Computed values

1. amorphous Sb59S29Te12: r²SCAN+rVV10 (remark: a learned potential made the glass) density ρ 5.23 g/cm³
2. CsN2H5 (No. 62), O_N defect, site 4c at 0.49 0.25 0.74, in equilibrium with the phases into which the crystal would decompose: r²SCAN with HSE06 band edges E_form at the VBM (q = +1) -1.99 eV, E_form at the VBM (q = -1) 4.42 eV
3. Ru2YbP2 (No. 139): DFT (r2SCAN) plasma frequency 3.82 eV, RMS Fermi velocity 4.41 ×10⁵ m/s, resistivity–mean free path product (ρλ) 15.2 ×10⁻¹⁶ Ω m², smallest principal plasma frequency 3.47 eV, largest intraband plasma frequency 4.43 eV, resistivity–mean free path product along the best axis 11.2 ×10⁻¹⁶ Ω m²
4. α-tin, at 600 K: DFT (r2SCAN) phonon thermal conductivity 9.9 W/m·K, monoisotopic lattice thermal conductivity 10 W/m·K, lattice thermal conductivity at a grain size of 100 nm 4.0 W/m·K, lattice contribution to the thermal diffusivity 8.5 mm²/s, heat capacity at constant volume (C_v) 1.16 MJ/(m³ K), anharmonic phonon line width in % of frequency (heat-capacity-weighted average) 1.8
5. Ga2Ti4CN (No. 164): DFT (r2SCAN) elastic constant C11 311 GPa, elastic constant C12 63.4 GPa, elastic constant C13 97.8 GPa, elastic constant C33 289 GPa, elastic constant C44 125 GPa, elastic constant C14 1.8 GPa
6. Re2NbN2 (No. 194): DFT (r2SCAN) atomic volume 11 Å^3/atom
7. Ga3InMg3 (No. 12): DFT (r2SCAN) PDOS(E_F) of indium 5s orbitals per eV per atom of In 0.037, PDOS(E_F) of indium 5p orbitals per eV per atom of In 0.33, PDOS(E_F) of gallium 4s orbitals per eV per atom of Ga 0.080, PDOS(E_F) of gallium 4p orbitals per eV per atom of Ga 0.54
8. ordered LaIr2As1.5P0.5 (No. 115): DFT (r2SCAN) DOS(E_F) (with SOC) 0.45 per eV per atom
9. Te0.52Si0.48 glass: r²SCAN+rVV10 (remark: a learned potential made the glass) harmonic phonon specific heat at 100 K 0.181 J/(g K), harmonic phonon specific heat at 150 K 0.224 J/(g K), harmonic phonon specific heat at 200 K 0.252 J/(g K), harmonic phonon specific heat at 250 K 0.269 J/(g K), harmonic phonon specific heat at room temperature 0.280 J/(g K), harmonic phonon specific heat at 400 K 0.293 J/(g K)
10. Ce3LaCs4Se8 (No. 166): r²SCAN+rVV10 V_zz(La) 4.87 ×10²¹ V/m², La-site field-gradient asymmetry parameter 0.00, absolute value of the nuclear quadrupole coupling constant of lanthanum 24.3 MHz, highest NQR transition frequency for La 5.20 MHz
11. V2MnIr2Ru (I4mm): DFT (r2SCAN) (remark: doubtful: it relaxed to a cell whose proportions differ from the given one's by over 8%) Poisson's ratio ν_H in the Hill approximation 0.350, polycrystalline P-wave velocity 5.186 km s⁻¹, polycrystalline transverse sound velocity 2.491 km s⁻¹, Debye characteristic temperature from elastic data 347.2 K
12. SnCoNb (No. 216): DFT (r2SCAN) NLO coefficient d_powder 99.8 pm/V, largest nonlinear optical coefficient d with fundamental and second harmonic polarised in the same direction 136 pm/V, refractive index (RI) 4.682, Miller's rule coefficient Δ 0.011 pm/V
13. Mg5Pd (P4/mmm): DFT (r2SCAN) plasma frequency 6.44 eV, RMS Fermi velocity 10.5 ×10⁵ m/s, resistivity–mean free path product (ρλ) 13.4 ×10⁻¹⁶ Ω m², smallest principal plasma frequency 6.19 eV, largest intraband plasma frequency 6.92 eV, resistivity–mean free path product along the best axis 13.3 ×10⁻¹⁶ Ω m²
14. CsRh(SO4)2 (P-3): DFT (r2SCAN) V_zz(Cs) 3.86 ×10²¹ V/m², Cs-site field-gradient asymmetry parameter 0.00, absolute value of the nuclear quadrupole coupling constant of cesium 0.320 MHz, highest NQR transition frequency for Cs 0.069 MHz, V_zz(Rh) -2.03 ×10²¹ V/m², Rh-site field-gradient asymmetry parameter 0.00
15. La (111)/CaF2 (110): r²SCAN+rVV10 (remark: this method failed a lab check: a work of adhesion's change between two substrates) ideal work of separation (W_sep) 0.75 J/m2, effective work of adhesion min(W_sep, 2γ_metal) 0.75 J/m2, Young's contact angle 97 degrees
16. NaCl-type terbium mononitride: revPBE+D3 E_f -1.8 eV atom⁻¹ [expt.: formation enthalpy = -350 kJ/mol (powder, 298 K, oxide melt solution calorimetry)]
17. pyrochlore lanthanum zirconate, V_O defect, site 48f at 0.42 0.12 0.12: r²SCAN with HSE06 band edges (remark: further charges may be stable) zero-phonon line for hole capture in charge state +1 3.69 eV, mean phonon energy E_ph for capture of a hole by the +1 charge state 53 meV, emission peak energy for radiative hole capture in charge state +1 2.66 eV
18. PaCuFrSe3 (No. 63): r²SCAN+rVV10 theoretical minimum vertical gap between the valence and conduction bands 0.78 eV, theoretical E_g (with SOC) 0.63 eV
19. ordered In0.5Al0.5N (No. 26): DFT (r2SCAN) root mean square displacement (RMSD) of nitrogen atoms along a single axis at 0 K 5.0 pm, root mean square displacement (RMSD) of nitrogen atoms along a single axis at room temperature 6.6 pm, root mean square displacement (RMSD) of aluminum atoms along a single axis at 0 K 4.3 pm, root mean square displacement (RMSD) of aluminum atoms along a single axis at room temperature 6.0 pm, root mean square displacement (RMSD) of indium atoms along a single axis at 0 K 3.3 pm, root mean square displacement (RMSD) of indium atoms along a single axis at room temperature 6.4 pm
20. FeMoV4 (No. 123): DFT (r2SCAN) density ρ 7.37 g/cm³
21. ZnAg2Ca5 (No. 140): DFT (r2SCAN) T_vis of a 10 nm film 50 %, hyperbolic bandwidth 0.00 eV, interband ε_2 averaged over 800–2500 nm 37
22. OsNaO2F2 (No. 14): DFT (r2SCAN) mean net atomic charge of Na from Bader analysis 0.91 e, mean net atomic charge of Os from Bader analysis 2.48 e, mean net atomic charge of O from Bader analysis -0.97 e, mean net atomic charge of F from Bader analysis -0.73 e
23. Zn4NiLu (No. 187): DFT (r2SCAN) CIELAB lightness 77, CIELAB a* 0.00, b* value 1, C*_ab 1
24. CoNi6Ga (P4/mmm): DFT (r2SCAN) K_0 209 GPa